crystal  symmetry  case  experiment  functional  remark  result
lithium iron phosphate hydroxide  P$\bar{1}$  -  -  r2SCAN+U  -  number of electrons in occupied 3d states per Fe atom 5.6; occupied Fe 3d band centre relative to the VBM -5.63 eV; number of electrons in occupied 1s states per H atom 0.3; occupied H 1s band centre relative to the VBM -5.67 eV; number of electrons in occupied 3p states per P atom 1.0; occupied P 3p band centre relative to the VBM -5.08 eV
YCu$_{2}$Zn intermetallic  Pnma  -  -  r2SCAN  -  electric field gradient (EFG) V$_{zz}$ at yttrium nuclei 3.67 ×10²¹ V/m²; (V$_{xx}$ − V$_{yy}$)/V$_{zz}$ at the Y site 0.31; electric field gradient (EFG) V$_{zz}$ at zinc nuclei -3.62 ×10²¹ V/m²; (V$_{xx}$ − V$_{yy}$)/V$_{zz}$ at the Zn site 0.06; magnitude of the Zn quadrupole coupling constant 10.7 MHz; frequency of the uppermost Zn NQR line 3.21 MHz
Rb$_{2}$PbS$_{2}$ (rubidium lead sulfide)  P2$_{1}$/c  -  -  r2SCAN with spin–orbit coupling  -  valence-band spin-splitting energy 0.00 meV; k-linear spin-splitting coefficient of the valence band 0.00 eV Å; conduction-band spin splitting 0.00 meV; linear spin-splitting coefficient of the conduction band 0.00 eV Å
BaPd$_{2}$Ag$_{10}$ intermetallic  Fmmm  -  -  r2SCAN  -  DOS at E$_{F}$ 0.33 per eV per atom
C14H4S12  P-1  -3% biaxial strain in the (001) plane  unstrained C14H4S12 (P-1): volume = 15.67 Å³/atom (292 K, diffraction)  r2SCAN+D3(BJ)  -  cell volume per atom 14.6 Å3/atom
orthorhombic GeSe(100)/hexagonal MoTe$_{2}$(0001)  -  -  -  r2SCAN+rVV10  -  ideal work of separation 0.36 J/m²; shortest distance across the interface 3.55 Å; interface dipole barrier 0.06 eV
silver indium ditelluride  P$\bar{4}$m2  hole transport  -  HSE06 with spin–orbit coupling  -  highest power factor normalised by the relaxation time at room temperature with a Seebeck coefficient of magnitude no less than 100 microvolts per K 4.8 ×10¹⁰ W/(m K² s); highest power factor normalised by the relaxation time at 600 K with a Seebeck coefficient of magnitude no less than 100 microvolts per K 16 ×10¹⁰ W/(m K² s); highest power factor normalised by the relaxation time at 900 K with a Seebeck coefficient of magnitude no less than 100 microvolts per K 36 ×10¹⁰ W/(m K² s)
ZnBaGeSe$_{4}$  Ama2  -  -  r2SCAN+rVV10  without LO-TO splitting  highest phonon wavenumber at q = 0 (without LO–TO splitting) 298 1/cm
ZnSn intermetallic  P$\bar{6}$m2  -  -  MS2  -  cell volume per atom 21.1 Å3/atom
Cr$_{2}$Cu$_{5}$Ga$_{3}$ intermetallic  C2/m  -  -  r2SCAN  -  theoretical band gap E$_{g}$ 0.00 eV
delafossite silver indium oxide  -  Fe-on-In substitution (Fe$_{In}$), doped with 25% iron  -  MS1  -  net spin magnetisation per cell 3 μB; largest local magnetic moment (spin contribution) 2.911 μB
Ca$_{3}$Co$_{2}$H$_{12}$ (calcium cobalt hydride)  P$\bar{3}$m1  -  -  r2SCAN  -  m$_{e}$* in the ab plane 0.93 m_e; electron effective mass along c 1.7 m_e
LaIr$_{2}$Zn$_{2}$ intermetallic  I4/mmm  -  -  MACE-MPA-0 (machine-learned potential)  -  softest optical mode frequency at q = 0 (negative if unstable) 28.30 1/cm
CsTlWS4  P21/m  -  -  r2SCAN+rVV10  -  mean atoms-in-molecules (AIM) basin volume for Cs 36.3 Å^3; mean atoms-in-molecules (AIM) basin volume for Tl 30.6 Å^3; mean atoms-in-molecules (AIM) basin volume for W 15.0 Å^3; mean atoms-in-molecules (AIM) basin volume for S 32.4 Å^3
LaYV$_{2}$O$_{8}$ (lanthanum yttrium vanadium oxide)  I$\bar{4}$m2  under 9 GPa  -  r2SCAN  -  static dielectric constant ε$_{0}$ 10.5
A-site-ordered perovskite Mn$_{4}$Cu$_{3}$CaO$_{12}$  -  -  -  r2SCAN+U  -  mean atoms-in-molecules (AIM) charge on Ca 1.60 e; mean atoms-in-molecules (AIM) charge on Cu 1.24 e; mean atoms-in-molecules (AIM) charge on Mn 2.03 e; mean atoms-in-molecules (AIM) charge on O -1.12 e